Calculated properties

## Al₂AsSb (P4̄m2), biaxial ε∥ = -1%, (001) plane
PBEsol results
lowest zone-center optical phonon frequency (negative if imaginary): 72.87 cm⁻¹

## TaNb2VO10 (P-4)
MACE-MPA-0 (machine-learned potential) results
remark: doubtful
lowest zone-center optical phonon frequency (negative if imaginary): 33.14 cm⁻¹

## ScInN₂ (P3m1)
PET-MAD-S 1.6 (machine-learned potential) results
bulk elastic modulus: 132 GPa

## NaCl-type barium sulfide
rSCAN results
V/N: 33.3 Å³ per atom
measured: volume 32.58 Å³/atom (diffraction)

## MnTe₂ (manganese ditelluride) (Fd3̄m)
PBE results
V/N: 27.1 Å³ per atom
measured: MnTe2 (Pa-3): volume 27.89 Å³/atom (diffraction)

## rock-salt calcium telluride, biaxial ε∥ = -2%, (111) plane
PBEsol results
polycrystalline longitudinal elastic wave velocity vl: 4.193 km/s
isotropic aggregate VS: 2.423 km/s
Debye temperature from elastic constants: 256.6 K

## InAlN2 (P3m1), +0.8% biaxial strain in the (0001) plane
PBEsol results
C33: 316.8 GPa
C44: 63.64 GPa
strain energy: 1.562 meV per atom
half-trace of the in-plane stress tensor (compression negative): 2.455 GPa
isotropic Poisson ratio (VRH): 0.291
polycrystalline longitudinal elastic wave velocity vl: 6.876 km/s

## Ba₂NBr (C2/m)
PBEsol results
bulk elastic modulus: 43 GPa